| crystal | space group | case | experiment | method | remark | result |
|---|---|---|---|---|---|---|
| La3NiCu3 | Imm2 | - | - | r²SCAN | - | unscreened intraband plasma energy 3.35 eV; lowest of the three principal unscreened plasma energies 2.83 eV; first (lowest) plasmon energy 11.58 eV; localized surface plasmon resonance quality factor −ε1/ε2 at 633 nm 0.44; total solar absorptance of an opaque surface 37 %; visible light transmittance of a 10 nm film 30 % |
| As1 In1 Ni5 | #123 | - | - | r²SCAN | - | As 4s orbital occupancy per atom 1.6; normalized first moment of the occupied As 4s projected density of states about EF -12.83 eV; As 4p orbital occupancy per atom 3.9; normalized first moment of the occupied As 4p projected density of states about EF -5.25 eV |
| BaY2O4 | Cmcm | electrons | - | HSE06 with spin–orbit coupling | - | thermopower at 600 K for a doping level of 1e+18 cm⁻³ -527 μV K⁻¹; thermopower at 600 K for a doping level of 1e+19 cm⁻³ -330 μV K⁻¹; thermopower at 600 K for a doping level of 1e+20 cm⁻³ -149 μV K⁻¹ |
| Ag3Co4Si4 | I-43m | - | - | LDA | doubtful: it includes the strain energy of another functional's geometry | ΔHf -0.1 eV per atom |
| Ba1 F2 O7 Si2 Y2 | #2 | for T = 600 K | - | r²SCAN | - | κL ∥ a (within one 100 nm grain) 1.5 W/(m·K); b-axis κph within one 100 nm crystallite 1.7 W/(m·K); intragrain lattice thermal conductivity along c for a grain size of 100 nm 1.7 W/(m·K) |
| C1 Fe2 Ho2 Si2 | #12 | - | - | r²SCAN | With all its spins parallel, the crystal lies 32 meV per spin above this order in r2SCAN, which is far less than in the model. So its spins don't follow the model, and none of these values can be relied on | θCW without 4f moments -716 K |
| Ce1 S3 | #11 | - | - | r2SCAN+rVV10 | - | monolayer thickness t (top to bottom atomic plane) 6.00 Å; layer-to-layer distance in the crystal 8.86 Å; shortest distance between atoms in adjacent layers 3.64 Å |
| Al1 Ba1 F6 | #166 | - | - | r²SCAN | - | average Ba vibrational frequency ωav 84 cm-1; average Al vibrational frequency ωav 356 cm-1; average F vibrational frequency ωav 264 cm-1 |
| Ga1 In1 | #59 | - | - | r²SCAN | elastically unstable | C44 15.9 GPa; C55 -5.8 GPa; C66 1.0 GPa |
| Cd2Hg3Zn3Te8 | P-4 | Sb substituting for Zn (site 2 of 2), 1 in 6 | - | HSE06 | - | calculated maximum bandgap in the neighbourhood of the Fermi energy 0.610 eV; calculated electronic gap between occupied and empty levels 0.000 eV |
| Ni2In-type FeNiGe | - | - | - | r2SCAN with spin–orbit coupling | - | Ni orbital moment for magnetization along the c axis 0.006 Bohr magnetons; orbital moment μL of Ni for spins parallel to the a axis 0.003 Bohr magnetons |
| Cr1 In2 O8 Pu1 | #65 | - | - | r²SCAN | - | electron effective mass m* 2.80 m₀ |
| TiN(001)–wurtzite-structured ZnO(101̄0) interface | - | - | - | r2SCAN+rVV10 with HSE06 band edges | - | n-type barrier height -0.59 eV |
| Y2ZrO5 | Pnma | at 300 K | - | r²SCAN | - | median mean free path Λ of thermal energy carriers 37 nm; median vg (heat carriers) 3.7 km/s; median phonon scattering time for heat-carrying modes 9.3 ps |
| Ag8 Ga4 Sr1 | #139 | - | - | r²SCAN | - | absolute value of the nuclear quadrupole coupling constant of gallium 9.16 MHz; highest-frequency Ga NQR line 4.58 MHz |
| In1 Lu1 Mg2 Y2 | #164 | biaxial ε∥ = -1.5%, (0001) plane | - | HSE06 | - | calculated bandgap energy 0.0 eV |
| Sc1 Si1 Te3 | #162 | H interstitial defect | - | r2SCAN+rVV10 with HSE06 band edges | - | (+1/-1) level relative to the valence band maximum 0.68 eV; (+1/-1) level's depth below the conduction band minimum 0.56 eV |
| HfCrN | P4/nmm | - | - | HSE06 | - | calculated bandgap energy 0.0 eV |
| beta-Cu₂HgI₄ | - | - | - | r2SCAN+rVV10 shifted to the HSE06 gap | - | calculated optical absorption onset relative to Eg 0.01 eV; direct optical absorption onset E_onset at 10 μm⁻¹ 2.50 eV; α_direct at λ = 589 nm 5.2 per μm; ideal PCE at 0.5 μm absorber thickness (direct transitions only) 26.7 % |
| Ga3 Ni2 Sr2 | #12 | - | - | r²SCAN | - | absolute value of the nuclear quadrupole coupling constant of nickel 10.0 MHz; highest-frequency Ni NQR line 5.68 MHz |
| HfZrTiNi2Pd2As4 | Pm | - | - | r²SCAN | - | shear modulus 63.3 GPa; Young's modulus 165 GPa; Poisson ratio (ν) 0.31; crystal density 8.70 g/cm³; bulk modulus under hydrostatic loading 142 GPa; universal anisotropy factor AU 0.18 |
| MgTi2Cr | P4/mmm | - | - | PBEsol | without LO-TO splitting | highest-frequency Γ mode without LO–TO splitting 295 cm-1 |
| Pt1 Ru1 Sc1 Zn1 | #47 | - | - | r²SCAN | - | ΔHf -0.7 eV per atom |
| LaRhPdSb2 | P4/nmm | - | - | r²SCAN | - | average La Bader charge 1.60 e; average Rh Bader charge -0.92 e; average Pd Bader charge -0.61 e; average Sb Bader charge -0.03 e |
| Nb4 Sn2 V1 | #166 | - | - | r2SCAN with spin–orbit coupling | - | V orbital moment for magnetization along the c axis -0.018 Bohr magnetons; orbital moment μL of V for spins parallel to the a axis -0.036 Bohr magnetons |
| ZrGeTe₄ bilayer | - | - | - | r2SCAN+rVV10 | - | perpendicular interlayer spring constant per unit area (k⊥) 40.7 GPa/nm; ks 23.8 GPa/nm; interlayer gap between outermost atomic planes 0.617 Å |
| Ga2 Ni3 Pt2 | #12 | - | - | r²SCAN | - | Ni 3d partial density of states at the Fermi level per eV per Ni atom 0.93; Pt 5d partial density of states at the Fermi level per eV per Pt atom 0.33; Ga 4s partial density of states at the Fermi level per eV per Ga atom 0.072; Ga 4p partial density of states at the Fermi level per eV per Ga atom 0.19 |
| simple cubic Si | - | biaxial ε∥ = +0.75%, (001) plane | - | AM05 | - | density of states within about 0.2 eV of the Fermi energy 0.422 states/eV per atom; average Fermi velocity 13.28 10⁵ m/s |
| Ca1 P2 Sr1 Zn1 | #36 | - | - | r²SCAN | - | atomic volume 23 A^3/atom |
| CaAu2ZnGa | I-4m2 | - | - | r²SCAN | - | Im ε_inter at ħω = 0.5 eV 77; Im ε_inter at ħω = 0.75 eV 38; Im ε_inter at ħω = 1 eV 39; Im ε_inter at ħω = 1.25 eV 24; Im ε_inter at ħω = 1.5 eV 18; Im ε_inter at ħω = 2 eV 14 |
| Cr3 O8 Te1 | #186 | - | - | r2SCAN+U | - | Curie temperature (Tc) 51 K; molecular-field ordering temperature 590 K; Curie–Weiss temperature 590 K; total magnon bandwidth W_mag 182 meV; quadratic spin-wave dispersion coefficient 23 meV Å²; magnetic exchange stiffness (Aex) 0.55 pJ/m |
| orthorhombic LaGaO₃ | - | - | band gap 4.4 eV | DD-PBE0 | - | calculated smallest direct gap 6.014 eV |